First-principles data

## Ta2Fe3Sn (space group P63/mmc), In substituting for Sn, 1 in 6
mTASK results
largest spin moment on one atom: 2.704 μB

## copper(II) metasilicate (CuSiO3) (space group #51), under uniaxial strain of +3% in the [010] direction, other dimensions fixed
HSE06+D3(BJ) results
remark: not the ground state
largest spin moment on one atom: 0.780 μB
energy relative to the unstrained cell: 11.90 meV/atom
uniaxial stress, positive in tension: 11.17 GPa

## CuCrO2 (space group P63/mmc), -0.75% biaxial strain in the (0001) plane
DFT (PBEsol) results
largest spin moment on one atom: 2.808 μB
magnetocrystalline anisotropy (positive for an easy axis): 0.005 meV/atom
magnetocrystalline anisotropy per volume (positive for an easy axis): 0.070 MJ/m³
orbital moment of the most magnetic element: -0.029 μB
energy relative to the unstrained cell: 1.040 meV/atom
mean in-plane stress, positive in tension: -2.018 GPa
observed: unstrained CuCrO2 (R-3m): ordered moment = 2.8 μB (single crystal, for Cr, 5 K, neutron diffraction)

## CrLiSe2 (space group #164), (11-20) slab, film 10.9 angstroms in thickness
r2SCAN+rVV10 results
largest spin moment on one atom: 3.078 μB

## MgMn2F6 (space group R-3), (0001) surface, 5.1 Å film
HSE12 results
largest spin moment on one atom: 4.486 μB

## Nb2VAlO8 (space group #8), FM
DFT (r2SCAN) results
largest spin moment on one atom: 1.771 μB

## NiCu2O3 (space group #59), (010) slab, film 9.3 angstroms in thickness
DFT (LDA) results
remark: not the ground state; doubtful
largest spin moment on one atom: 0.038 μB

## hexagonal InFeO3 (space group P63/mmc), at 3 GPa
hybrid DFT (HSE06) results
remark: not the ground state
largest spin moment on one atom: 4.111 μB